DFT results

Mo1 Ta2 Ti1 (No. 216) was studied in r2SCAN+rVV10, where its mean atomic volume equals 16.8 A^3/atom.
MgZn3Se4 (Cc) was studied in DFT-HSE06, where its mean atomic volume equals 24.0 A^3/atom.
antifluorite Li2Se (No. 225) was studied in DFT-r2SCAN, where its mean atomic volume equals 17.9 A^3/atom. Experimentally, it has a volume of 18.05 Å³/atom (diffraction).
Ba3 Cd1 O6 Pt1 (No. 167) was studied in DFT-r2SCAN, where its mean atomic volume equals 16.1 A^3/atom.
Within r2SCAN+rVV10, RbInBi (P4/nmm) is found to have a mean atomic volume of 39.5 A^3/atom.
Within r2SCAN+rVV10, Cl8 H2 Pb1 Sn1 (No. 12) is found to have a mean atomic volume of 25.1 A^3/atom.
ordered Cr5Sn0.5Ge0.5 (No. 65) (1 + 1 superlattice) was studied in PET-OMat-S (machine-learned potential), where its mean atomic volume equals 12.4 A^3/atom.
Au1 Ga5 Ru4 (No. 123) was studied in DFT-r2SCAN, where its mean atomic volume equals 14.1 A^3/atom.
K1 O3 Ta1 (No. 221) was studied in r2SCAN+rVV10, where its mean atomic volume equals 12.6 A^3/atom. Experimentally, K1 O3 Ta1 (Pm-3m) has a volume of 12.69 Å³/atom (298 K, diffraction).
C6H8B2O4 (No. 2) was studied in rVV10, where its mean atomic volume equals 8.9 A^3/atom. Experimentally, it has a volume of 9.30 Å³/atom (293 K, diffraction).
RbIr2F11 (Ibam) was studied in DFT-r2SCAN, where its mean atomic volume equals 18.3 A^3/atom.
F6 Ir1 Na2 (No. 162) was studied in r2SCAN+rVV10, where its mean atomic volume equals 12.9 A^3/atom.